DFT results

r2SCAN+U run on Ca4MgO5 (Pmn21), no spin finished: calculated smallest direct gap = 3.90 eV
DFT-r2SCAN run on Hf1 Mn4 Sn1 (F-43m, cubic) finished: bare Drude plasma energy = 2.17 eV, energy of the lowest-lying plasmon = 16.88 eV, solar absorptivity of the opaque material = 41 %, visible transmittance T_vis at a film thickness of 10 nm = 19 %, mean ε2 over 800–2500 nm (interband only, no Drude term) = 43
DFT-r2SCAN run on Ag1 Al6 Au12 (R-3, rhombohedral) finished: calculated SOC-corrected band gap = 0.00 eV
DFT-r2SCAN run on Ag1 Au7 Ga2 (I4/mmm, tetragonal) finished: silver 4d density of states at the Fermi energy per eV per silver atom = 0.041, gold 5d density of states at the Fermi energy per eV per gold atom = 0.10, gallium 4s density of states at the Fermi energy per eV per gallium atom = 0.11, gallium 4p density of states at the Fermi energy per eV per gallium atom = 0.47
r2SCAN+rVV10 run on CsK2Sb2Br9 (P-3m1) finished: electron effective mass for density of states calculations = 1.5 m0, effective density of states at the conduction band edge at 300 K = 4.4e+19 per cm³, energy offset of the second conduction band from the first = 0.10 eV, effective mass of holes = 0.74 m0, density of states effective mass of holes = 1.4 m0, effective density of states for holes at T = 300 K = 4e+19 per cm³
DFT-r2SCAN run on Cr1 Rh1 V1 (P4/nmm, tetragonal) finished: density of states at the Fermi energy = 0.61 per eV per atom
OFR2 run on Cd1 K1 S4 Sn1 Tl1 (I222, orthorhombic) finished: calculated lowest direct bandgap = 2.536 eV
r2SCAN+rVV10 run on Ga1 In3 S4 (P21/m, monoclinic) finished: enthalpy of formation = -0.70 eV per atom
HSE06+BSE run on potassium azide (KN3) (R-3m, rhombohedral) finished: ground-state direct-exciton binding energy = 4.084 eV, energy of the first bright exciton = 4.412 eV
DFT-r2SCAN run on In1 Ni4 Sc5 (P4/mmm, tetragonal) finished: scandium 3d density of states at the Fermi energy per eV per scandium atom = 0.58, nickel 3d density of states at the Fermi energy per eV per nickel atom = 0.45, indium 5s density of states at the Fermi energy per eV per indium atom = 0.027, indium 5p density of states at the Fermi energy per eV per indium atom = 0.30
r2SCAN+rVV10 run on Ca(111) on top of hexagonal BN(0001) (remark: this method failed a lab check: work of separation) finished: work of separation = 0.21 J/m²
DFT (LDA) run on 2H-TaS2 (P63/mmc), +3% uniaxial strain along [11-20] finished: average volume per atom = 18.2 A^3/atom; vs experimental value: unstrained TaS2 (P63/mmc): volume = 19.18 Å³/atom (diffraction)
r2SCAN+rVV10 run on Cr1 Ga2 Te4 (P-3m1, trigonal) finished: net magnetic moment μ = 0.54 μ_B/atom
DFT-r2SCAN run on Ga2 Ir2 Mg1 Y1 (P-3m1, trigonal) finished: V_zz(Ga) = 7.58 ×10²¹ V/m², η of the EFG at Ga = 0.00, magnitude of e²qQ/h at the Ga site = 31.3 MHz, max. NQR freq. (Ga) = 15.7 MHz
r2SCAN+rVV10 run on BiAlSCl4 (I-4) finished: V_zz(Bi) = -30.5 ×10²¹ V/m², η of the EFG at Bi = 0.16, magnitude of e²qQ/h at the Bi site = 311 MHz, max. NQR freq. (Bi) = 51.8 MHz, V_zz(Al) = -1.17 ×10²¹ V/m², η of the EFG at Al = 0.98
r2SCAN+rVV10 run on CaS(100) on top of BaTe2(101) finished: work of separation = 0.430 J/m², shortest nearest-neighbor distance across the interface = 3.09 Å, interfacial dipole energy = -0.0509 eV